{"compound": "La6Cu2Sn7", "space_group": "C2/m", "method": "r2SCAN", "energy above hull (E_hull) [meV/atom]": 9, "cohesive energy per atom [eV/atom]": 4.40, "D_calc [g/cm3]": 6.98, "spin-orbit-corrected formation energy per atom [eV/atom]": -0.790}
{"compound": "monoclinic Ba3Al2S6", "space_group": "C2/c, no. 15", "method": "r2SCAN+rVV10", "remark": "without LO-TO splitting", "highest optical phonon frequency at Γ [cm⁻¹]": 485}
{"compound": "C16H14N4", "space_group": "P21/c", "method": "r2SCAN+rVV10", "mean atoms-in-molecules (AIM) charge on C [e]": 0.10, "mean atoms-in-molecules (AIM) charge on H [e]": 0.06, "mean atoms-in-molecules (AIM) charge on N [e]": -0.63}
{"compound": "orthorhombic UFeB4", "space_group": "Pbam, no. 55", "method": "r2SCAN", "iron electric field gradient (Vzz) [×10²¹ V/m²]": 2.18, "asymmetry parameter of the electric field gradient at Fe": 0.53}
{"compound": "orthorhombic Sr4Ti4O11", "space_group": "Amm2, no. 38", "method": "r2SCAN+U", "magnetization M [Bohr magnetons per atom]": 0.10}
{"compound": "hexagonal Y3AsTe3", "space_group": "P63/m, no. 176", "method": "r2SCAN+rVV10", "calculated Eg (direct) [eV]": 0.32, "bandgap calculated with spin–orbit coupling (SOC) [eV]": 0.19}
{"compound": "a-(HfO2)0.636(Al2O3)0.156(SiO2)0.208", "method": "r2SCAN with HSE06's shift", "remark": "a learned potential made the glass", "calculated Tauc bandgap Eg [eV]": 5.767, "refractive index at 633 nm": 1.890}
{"compound": "Heusler ScAu2Al", "method": "r2SCAN", "relative increase in electrical resistivity with temperature at room temperature [% per K]": 0.34, "volume resistivity at 77 K [uOhm cm]": 9.3, "resistivity of a 8 nm nanowire along the most favorable of the three axes at room temperature [uOhm cm]": 49, "current-weighted MFP at room temperature [nm]": 2.9, "τ_Drude (300 K) [fs]": 3.1, "electronic contribution to the thermal conductivity at room temperature (Wiedemann–Franz law) [W/(m·K)]": 18}
{"compound": "trigonal CaIn2Ge2", "space_group": "P-3m1, no. 164", "method": "HSE06", "bandgap calculated with spin–orbit coupling (SOC) [eV]": 0.00}
{"compound": "RuMo2S4", "space_group": "P-1", "method": "r2SCAN", "DOS effective mass md* of the conduction band [mₑ]": 0.89, "NC (300 K) [cm⁻³]": 2.1e+19, "energy difference between the first and second conduction bands [eV]": 0.49, "hole effective mass mh* [mₑ]": 0.96, "density of states effective mass of holes [mₑ]": 1.3, "NV (300 K) [cm⁻³]": 3.5e+19}
{"compound": "hexagonal Zr2AsP", "space_group": "P63/mmc, no. 194", "method": "r2SCAN", "P 3p PDOS per atom integrated over occupied states": 3.7, "centre of gravity of the occupied P 3p states with respect to the Fermi energy [eV]": -4.20}
{"compound": "AuTa2F12", "space_group": "P-1", "method": "r2SCAN+rVV10", "stiffness matrix element C44 [GPa]": 11.4, "stiffness matrix element C55 [GPa]": 16.0, "stiffness matrix element C66 [GPa]": 3.1, "stiffness matrix element C14 [GPa]": -1.5, "stiffness matrix element C15 [GPa]": -2.7, "stiffness matrix element C16 [GPa]": -1.0}
{"compound": "hexagonal FeRh3", "space_group": "P-6m2, no. 187", "method": "r2SCAN", "bulk modulus B [GPa]": 239}
{"compound": "beta-indium(II) selenide", "system": "start: r²SCAN", "method": "G0W0 from r2SCAN", "minimum over k of Ec(k) − Ev(k) in r2SCAN-based G0W0 [eV]": 1.46, "minimum direct gap minus fundamental gap from G0W0 on top of r2SCAN [eV]": 0.00, "expt.": "band gap = 1.28 eV"}
{"compound": "La4YTe5", "space_group": "I4/mmm", "method": "r2SCAN+rVV10", "formation energy from the elements [eV/atom]": -1.77}
{"compound": "monoclinic RhTeS", "space_group": "P21/c, no. 14", "method": "r2SCAN", "S 3p PDOS per atom integrated over occupied states": 4.4, "centre of gravity of the occupied S 3p states with respect to the Fermi energy [eV]": -4.81}